* Fe2CoNi8 (C2/m, #12): PBEsol lattice parameter a 12.53 Å, unit-cell parameter b 3.469 Å, lattice constant c 5.516 Å, crystallographic density Dx 9.198 g/cm^3, nearest-neighbor distance averaged over all atoms 2.444 Å, lattice angle β of the conventional cell 105.4 °
* rocksaline MgMoN2: PBEsol lattice parameter a 2.897 Å, lattice constant c 10.51 Å, crystallographic density Dx 6.449 g/cm^3, nearest-neighbor distance averaged over all atoms 2.116 Å, smallest first-neighbour distance of nitrogen 2.106 Å, largest N–ligand distance in the first coordination shell 2.147 Å; vs experimental value: a = 2.924 Å (powder XRD)
* HoAu3 (Pmmn, #59): HSEsol lattice parameter a 4.945 Å, unit-cell parameter b 6.065 Å, lattice constant c 5.040 Å; vs experimental value: a = 4.966, b = 6.06, c = 5.086 Å (diffraction, on the paper's own axes)
* Hf4BC3 (Pm-3m, #221), uniaxial strain ε = +2.4% along [111]: r2SCAN lattice parameter a 4.698 Å, crystallographic density Dx 12.19 g/cm^3, nearest-neighbor distance averaged over all atoms 2.349 Å, smallest first-neighbour distance of hafnium 2.349 Å, largest Hf–ligand distance in the first coordination shell 2.349 Å, mean ε_trans -0.510 %
* RbNaHg2Br6 (R-3): PBEsol lattice parameter a 7.116 Å, lattice constant c 24.85 Å
* Hf2Ge (I4/mcm, #140), scandium replacing hafnium (Sc(Hf)), 1/16 substitution: r2SCAN lattice parameter a 6.615 Å, lattice constant c 5.284 Å, mean dopant–neighbour distance over the 15 closest atoms 3.215 Å, ΔV_atom/V_atom 0.381 %
* 1T-TiS2: HSE06 lattice parameter a 3.412 Å, lattice constant c 6.523 Å; vs experimental value: a = 3.4, c = 5.7 Å (1T)
* ordered BaIrSn0.5Si0.5 (P4mm, #99): PBEsol lattice parameter a 4.268 Å, lattice constant c 8.724 Å
* La10OSe14 (I4_1/acd, #142): LDA lattice parameter a 15.635 Å, lattice constant c 20.646 Å; vs experimental value: a = 15.888, c = 21.014 Å (153 K, diffraction)
* Sc3Cu2Zn (P4/mmm, #123): r2SCAN lattice parameter a 3.261 Å, lattice constant c 9.907 Å
* RbCoF3 (Pm-3m, #221): RPBE lattice parameter a 4.267 Å; vs experimental value: a = 4.116 Å (perovskite)
* ordered In0.75Ga0.25As0.5Sb0.5 (P3m1, #156): r2SCAN lattice parameter a 4.394 Å, lattice constant c 14.53 Å, crystallographic density Dx 5.517 g/cm^3, nearest-neighbor distance averaged over all atoms 2.652 Å
* Ag3TaSSe3 (R3m, #160): HSE06 lattice parameter a 8.748 Å, lattice constant c 11.09 Å
* Pb3Sn2S3Te2 (Cm, #8), selenium replacing sulfur (Se(S)) (next to 5 Pb and 1 Sn), 1/9 substitution: r2SCAN lattice parameter a 14.29 Å, unit-cell parameter b 4.338 Å, lattice constant c 11.04 Å, mean dopant–neighbour distance over the 6 closest atoms 3.120 Å, ΔV_atom/V_atom 0.588 %
* AlFeNi2C (P4/mmm, #123): r2SCAN lattice parameter a 3.738 Å, lattice constant c 3.792 Å, crystallographic density Dx 6.653 g/cm^3, nearest-neighbor distance averaged over all atoms 2.029 Å
* MgY2HfO6 (R3, #146): HSE06 lattice parameter a 5.538 Å, lattice constant c 14.36 Å, crystallographic density Dx 6.224 g/cm^3, nearest-neighbor distance averaged over all atoms 2.094 Å, mean interatomic distance between yttrium and its 6 nearest neighbouring atoms 2.289 Å